Ag3Ir(CN)6 in #12 by r2SCAN (remark: without LO-TO splitting) → highest Γ-point phonon frequency 2261 cm^-1
ZrTi2C3 in P-3m1 by r2SCAN → average DOS within approximately ±0.2 eV of the Fermi level 0.132 states/eV per atom
chromium nitride (CrN2) in #194 by r2SCAN → heat of formation -0.34 eV per atom
Ni-V-Al compound Ni2VAl in #225 by r2SCAN → shear modulus μ 64.5 GPa, modulus of elasticity in tension 175 GPa
NaAlTe2 in Pna21 by r2SCAN+rVV10 → density ρ 4.02 g/cc, atomization energy per atom 3.26 eV per atom
Li-Mg-Tl compound LiMg2Tl in #225 by r2SCAN → line resistivity at 8 nm linewidth and 300 K (square cross-section, r2SCAN) 61.5 μΩ cm
Hf2CSb2 in #164 by r2SCAN+rVV10 → volume per atom 20.8 Å^3/atom
delta-TiH2 in Fm-3m by PW91 → volume per atom 7.2 Å^3/atom; vs measured: volume 7.25 Å³/atom (diffraction)
ruthenium vanadium oxide (RuVO5) in #36 by r2SCAN+U → highest magnetic moment on any atom 1.04 Bohr magnetons, magnetic polarization J 0.00 T, energy of the lowest non-ferromagnetic order relative to the ferromagnetic state -165.9 meV per magnetic atom
indium chloride (InCl) in #63 by HSE06@PBE → calculated direct band gap 1.529 eV
La-Rh compound LaRh3 in #221 by PBE → density ρ 10.50 g/cc, atomization energy per atom 5.67 eV per atom, N(E_F) 0.89 per eV per atom
zirconium selenide (Zr2Se3) in #71 by r2SCAN+D4 → lowest of the three principal plasma energies 2.62 eV, −ε_1/ε_2 at 633 nm 0.00, optical reflectivity at a wavelength of 633 nm 21 %, solar absorptivity of a planar surface 53 %